First-principles data

## Ba2CuAgAu6 [C2/m]
r²SCAN results
calculated band gap: 0.00 eV

## Ba2SrAu6 [P6/mmm]
r²SCAN results
resistivity times mean free path along worst axis: 37.2 ×10⁻¹⁶ Ω m²

## MgHg4Se5 [I-4]
r²SCAN+D4 results
remark: doubtful: it includes the strain energy of another functional's geometry
formation energy: -0.47 eV/atom

## Sr2NdSbO6 [P21/c]
r²SCAN results
static dielectric constant: 17.3
experiment: Sr2NdSbO6 (tetragonal): static permittivity 11 (at 1 MHz)

## NiPSe [P213]
r²SCAN results
reflectance (450 nm): 51 %
reflectance (550 nm): 48 %
reflectance (633 nm): 43 %
reflectance (650 nm): 43 %

## Bi3SBr7 [P3m1]
r²SCAN+rVV10 results
energy above hull: 15 meV/atom
cohesive energy: 2.67 eV/atom
density: 5.52 g/cm³
formation energy with spin-orbit coupling: -0.657 eV/atom

## TaMoVCrC2 [P4mm], +2% uniaxial strain along [110]
PET-OMat-S (machine-learned potential) results
lowest optical phonon at the zone centre (negative if imaginary): 132.2 cm⁻¹

## Y6Ge3SeS2 [C2/m]
r²SCAN results
electrons per atom (filled shells, Y 4d): 1.9
electrons per atom (filled shells, Ge 4s): 1.4
band centre from the Fermi level (filled shells, Ge 4s): -7.85 eV
electrons per atom (filled shells, Ge 4p): 3.2
band centre from the Fermi level (filled shells, Ge 4p): -1.40 eV
electrons per atom (filled shells, Se 4p): 4.7

## Mn2Si2O7 [C2/m]
r²SCAN+U results
Neel temperature: 32 K
mean field temperature: 49 K
Curie Weiss temperature: -25 K
magnon bandwidth: 7.1 meV
fastest magnon speed: 3.2 km/s
slowest magnon speed: 0.99 km/s

## Ti4P5 [I4/m]
LDA results
density of states within about 0.2 eV of the Fermi level: 0.425 states/eV per atom

## NiTe6O13 [R-3]
HSE06 results
calculated band gap: 4.19 eV

## double perovskite Ba2MgMoO6
HSE06 results
calculated least direct gap: 3.52 eV
experiment: band gap 2.7 eV (powder, diffuse reflectance)

## SrCuAg [P-6m2]
r²SCAN results
resistivity times mean free path along worst axis: 22.3 ×10⁻¹⁶ Ω m²

## AgMgBeAlTe4 [I-4], bands: hse06, direction: fastest, kelvin: 300, field: 100, length: 50
ensemble Monte Carlo (on r²SCAN's valleys corrected by HSE06) results
maximum drift velocity of electrons: 0.88 10⁷ cm/s
field at which electrons reach 90% of their maximum velocity: 42 kV/cm
fall of the electrons' velocity between the field of its maximum and twice that field: 11 %
drift velocity of electrons at 100 kV/cm: 0.83 10⁷ cm/s
mean energy of electrons at 100 kV/cm: 0.163 eV
mean velocity of electrons over their first 50 nm at 100 kV/cm: 0.98 10⁷ cm/s

## Rb2SnBrCl5 [I4mm]
r²SCAN+rVV10 shifted to the HSE06 gap results
refractive index at 589 nm (across c): 1.79
refractive index at 589 nm (along c): 1.82

## TaB2 on c-BN(110)
r²SCAN results
interface energy: 3.20 J/m²

## HfFe6Zn6 [Immm]
r²SCAN results
electrons per atom (filled shells, Hf 5d): 3.4
band centre from the Fermi level (filled shells, Hf 5d): -2.22 eV
electrons per atom (filled shells, Fe 3d): 6.9
band centre from the Fermi level (filled shells, Fe 3d): -2.38 eV
electrons per atom (filled shells, Zn 3d): 10
band centre from the Fermi level (filled shells, Zn 3d): -7.36 eV

## Ba2TaO3N [Immm]
HSE06 results
calculated least direct gap: 1.89 eV
calculated band gap with spin-orbit coupling: 1.87 eV
calculated least direct gap with spin-orbit coupling: 1.87 eV

## zinc(II) selenide (ZnSe)
r²SCAN results
mean electron effective mass: 0.13 m_e
experiment: electron mass 0.17 m_e

## ZnBe3O4 [I-42m], electrons
HSE06 + SOC results
Seebeck coefficient at 900 K (doping 1e+18 per cm³): -534 μV/K
Seebeck coefficient at 900 K (doping 1e+19 per cm³): -337 μV/K
Seebeck coefficient at 900 K (doping 1e+20 per cm³): -155 μV/K

## R-3m KSmS2(10-14) on I4/mmm Ba3In2O6(001)
r²SCAN+rVV10 with HSE06 band edges results
remark: 4f levels left out
valence offset (film less substrate): 1.40 eV
conduction offset (film less substrate): 2.38 eV

## Mo6SnGe [P4/mmm]
HSE06 results
density of states within about 0.2 eV of the Fermi level: 0.674 states/eV per atom

## AlSiP3 [Pnma], n-type conduction
HSE06 + SOC results
Seebeck coefficient at 300 K (doping 1e+18 per cm³): -401 μV/K
Seebeck coefficient at 300 K (doping 1e+19 per cm³): -211 μV/K
Seebeck coefficient at 300 K (doping 1e+20 per cm³): -69 μV/K

## Ho2O2(CN2) [P-3m1], n-type conduction
HSE06 results
Seebeck coefficient at 300 K (doping 1e+18 per cm³): -452 μV/K
Seebeck coefficient at 300 K (doping 1e+19 per cm³): -259 μV/K
Seebeck coefficient at 300 K (doping 1e+20 per cm³): -98 μV/K
Seebeck coefficient at 300 K (doping 1e+21 per cm³): -26 μV/K

## CdGdNiGe2 [F222]
PBEsol+DMFT results
largest lasting moment of a d shell in the paramagnet: 0.034 μB
largest instantaneous moment of a d shell: 0.953 μB
mass enhancement of the quasiparticles: 1.133

## Sc4NiIr3(116) slab [I4/mmm]
r²SCAN results
surface energy: 1.97 J/m2

## ThZr5Ge2O16(112) slab [P-42m]
r²SCAN results
surface energy: 1.41 J/m2

## AgCd2GaTe4 [I-42m]
r²SCAN+rVV10 results
field gradient Vzz (Ag): 3.57 ×10²¹ V/m²
field gradient's asymmetry (Ag): 0.00
field gradient Vzz (Cd): -0.69 ×10²¹ V/m²
field gradient's asymmetry (Cd): 0.00
field gradient Vzz (Ga): 0.164 ×10²¹ V/m²
field gradient's asymmetry (Ga): 0.00

## triiron tetraselenide (Fe3Se4) [P63/m], at the lattice parameters of Ti3Se4
LDA results
density of states within about 0.4 eV of the Fermi level: 1.123 states/eV per atom
spin polarisation near the Fermi level: -28.14 %
largest spin moment on one atom: 1.602 μB
experiment: unstrained Fe3Se4 (monoclinic, pseudo NiAs type, C2/m): ordered moment 2.89 μB (powder, for Fe, 4.2 K, Fe(1) site, 2(c), neutron diffraction)

## Pd6Au5Sn [Immm]
r²SCAN results
formation energy: -0.24 eV/atom

## HoGa3 [R-3m]
r²SCAN results
interband ε2 (3 eV): 16
interband ε2 (5 eV): 7.0

## PaPuO6 [I4/m]
r²SCAN results
sizes of spin moments (with spin-orbit coupling, Pu): 0.96 μB